DFT results

- tetragonal MoGeSi (space group I4mm, No. 107), neutral Si monovacancy (V_Si), 27-atom host supercell: PBEsol mean radial shift ⟨Δr⟩ of the defect's first neighbours (negative if inward) -0.006 Å, largest displacement of a host atom 0.187 Å
- hexagonal diamond elemental silicon, +1% uniaxial deformation along [112̄0]: PBEsol bulk modulus 92 GPa [expt.: unstrained Si (diamond cubic, Fd-3m): bulk modulus = 97.6 GPa (single crystal, 300 K, picosecond acoustics phonon imaging in DAC)]